BaSrMnSe3 (Pnma) by HSE06 => computed band gap E_g 2.66 eV
YSAG (yttrium scandium aluminium garnet) by HSEsol => computed band gap E_g 6.13 eV [experiment: band gap 6.0 eV (garnet, 298 K)]
MoMn3Te8 (#166) by r2SCAN+rVV10 => computed band gap E_g 0.00 eV
WSSe (#187), (0001) plane strained biaxially by -0.5% by optB88-vdW => computed band gap E_g 0.82 eV [experiment: WSSe (P3m1): optical gap 1.89 eV (film, 1 layer, 4 K, reflectance contrast and photoluminescence)]
scheelite-type barium tungsten oxide, structure from r2SCAN relaxation by r2SCAN0 => computed band gap E_g 7.42 eV
C17H16Cl2N2 (P-1) by HSE06 => computed band gap E_g 3.99 eV
BaIrGe (#129), (001) plane strained biaxially by -1.5% by r²SCAN => computed band gap E_g 0.00 eV
HfZr3O8 (#115) by HSE06 => computed band gap E_g 5.60 eV
K2SrTa2O7 (I4/mmm) by HSE06 => computed band gap E_g 3.53 eV [experiment: band gap 3.8 eV (powder, diffuse reflectance)]
LaCuP (#194) by HSE06 => computed band gap E_g 0.00 eV
CaSn2N2 (#166) by HSE06+D3 => computed band gap E_g 1.58 eV
Cu2SiS3 (#36), -1% uniaxial strain parallel to [100] by B3LYP => computed band gap E_g 2.72 eV [experiment: unstrained Cu2SiS3 (phase not stated): band gap 2.56 eV]
SrCuAl (#12) by r²SCAN => computed band gap E_g 0.00 eV
Y5IrTe4 (#139) by HSE06 => computed band gap E_g 0.00 eV
Ta2Mn3Si (#194) by r²SCAN => computed band gap E_g 0.00 eV
ZnMnSe2 (R3m) by HSE06 => computed band gap E_g 2.41 eV